DFT results

| crystal | space group | system | functional | remark | result | measured |
|---|---|---|---|---|---|---|
| ordered Ba0.5Sr0.5Au2 | Immm | - | r²SCAN | - | Re εr at 633 nm wavelength -0.05; imaginary part of the dielectric function at 633 nm 14 | - |
| Ba5Ga5Sn | P-6m2 | +1.2% equibiaxial strain in (0001) | HSE | - | atomic volume 31.9 Å³/atom | - |
| MnO4Pt | I4_1md | (100) face | r²SCAN | - | WF 7.12 eV | - |
| In3La2MgZn4 | C222 | Pb_In (4-fold site), 1 out of 9 | SG4 | doubtful: it includes the strain energy of another functional's geometry | substitution energy 0.19 eV | - |
| FeB-type SiTi | - | - | r²SCAN | - | unscreened free-carrier plasma energy ħω_p 2.52 eV; lowest plasmon energy 18.93 eV; αs (opaque sample) 45 %; daylight transmission at 10 nm thickness 27 %; hyperbolic bandwidth 0.00 eV; absorptive part ε2 of the interband dielectric function averaged from 800 to 2500 nm 40 | - |
| Bi2Se3 | Fddd | - | r²SCAN+rVV10 | - | formation energy from the elements -0.41 eV per atom | Bi2Se3 (R-3m): formation enthalpy = -33.9 kcal/mol, or -0.294 eV/atom (298 K, vapour pressure) |
| C6FeFr2MnN6 | Fm-3m | - | r²SCAN | - | C–N nearest-neighbor distance 1.17 Å; Fe–C nearest-neighbor distance 1.88 Å; Mn–N nearest-neighbor distance 2.21 Å; Fr–N nearest-neighbor distance 3.74 Å | - |
| O5Ta2 | Pbam | - | r²SCAN | - | first moment of the normalized tantalum partial phonon density of states 195 1/cm; first moment of the normalized oxygen partial phonon density of states 449 1/cm | - |
| AsSeY | Pnma | - | r²SCAN | - | perceptual lightness L* 72; CIELAB a* -1; CIELAB b* (+ yellow, − blue) 10; colour coordinate C* (CIELAB) 10 | - |
| baddeleyite-type NbON | P21/c | - | evGW0 from r²SCAN | - | lowest direct quasiparticle bandgap at the evGW₀ level 2.70 eV | NbON (P21/c): band gap = 2.1 eV (film) |
| Na3Cr(PO4)2 | C2/m | - | r²SCAN+U | - | net magnetic moment μ 0.00 μB per atom | Na3Cr(PO4)2 (C2/c): saturation moment per atom = 0.2071 μB (powder, in a saturating field, 1.6 K, pulsed-field magnetisation scaled to SQUID data) |
| La4OSn2 | P2_1/m | - | r²SCAN | - | total ms (with SOC) 1.83 μB per formula unit | - |
| AlTa4W5 | P4/mmm | - | HSE | - | atomic volume 16.5 Å³/atom | - |
| Au2Si3Sr2Zn3 | C2 | - | PET-OMat-S (machine-learned potential) | doubtful: the cell and its end members may not have kept one structure | mixing enthalpy with respect to I4mm SrAuZn3 and I4mm SrAuSi3 28.48 meV/atom | - |
| CoAg6Sn | Pmmn | - | r²SCAN | - | atomic volume 17.7 Å³/atom | - |
| GeO3Sr | C2/c | - | r²SCAN | - | elastic shear modulus 36.3 GPa; E-modulus 95.2 GPa; Poisson's ratio σ 0.31; crystallographic density Dx 4.59 g/cc; K 82.4 GPa; universal anisotropy factor AU 1.3 | GeO3Sr (Pm-3m): bulk modulus = 203 GPa (powder, synchrotron X-ray diffraction at 22-55 GPa); GeO3Sr (triclinic, P-1): density = 4.47 g/cm³ (direct density measurement) |
| hexagonal FeInO3 | - | at p = 12 GPa | LDA | not the ground state | density of states within about 0.2 eV of the Fermi energy 0.651 states/eV per atom; spin polarization near EF -81.94 %; maximum local spin moment 2.340 μB | - |
| FePd | P4/nmm | - | r²SCAN | - | plasma frequency 6.12 eV; root mean square (RMS) electron velocity on the Fermi surface 5.77 ×10⁵ m/s; product of electrical resistivity ρ and carrier mean free path λ 10.5 ×10⁻¹⁶ Ω m²; lowest Drude plasma frequency 5.33 eV; maximum plasma frequency 6.48 eV; resistivity–mean free path product along the best axis 9.14 ×10⁻¹⁶ Ω m² | - |
| Ba3Cr2NbO9 | P-3m1 | - | r²SCAN+U | - | elastic constant C11 323 GPa; elastic constant C12 101 GPa; elastic constant C13 89.2 GPa; elastic constant C33 338 GPa; elastic constant C44 98.3 GPa; elastic constant C14 15.5 GPa | - |
| tavorite-type FFeNaO4S | - | - | r²SCAN+U | - | dE_g/dP 2.8 meV/GPa; calculated V(dE_g/dV) -0.18 eV; calculated change in the smallest direct energy gap per unit volumetric strain -0.25 eV; d(log moment)/d(log volume) 0.03; K 62.5 GPa | - |
| La2O3 glass | - | P_La, mean over sites, Fermi level at the valence band's top, against black P and double hcp La | r²SCAN | the same calculation in HSE06 failed its lab check; a learned potential made the glass | defect formation energy E_f in the +2 charge state -1.49 eV; defect formation energy E_f in the +1 charge state 1.71 eV; defect formation energy E_f in the 0 charge state 3.16 eV; defect formation energy E_f in the -1 charge state 6.29 eV | - |
| Ba4ZnSi3 | Pmm2 | - | r²SCAN | - | electron occupation of the 5p subshell per barium atom 6.0; band center ε_5p − EF of occupied Ba states -14.08 eV; electron occupation of the 3d subshell per zinc atom 10; band center ε_3d − EF of occupied Zn states -7.18 eV; electron occupation of the 3p subshell per silicon atom 3.8; band center ε_3p − EF of occupied Si states -1.90 eV | - |
| La2In3Sn | Pmm2 | - | r²SCAN | - | DOS(EF) 0.42 per eV per atom | - |
| HfRhAl5 | P4/mmm | - | r²SCAN | - | mean Bader atomic volume of hafnium 16.5 Å^3; mean Bader atomic volume of rhodium 34.9 Å^3; mean Bader atomic volume of aluminum 13.0 Å^3 | - |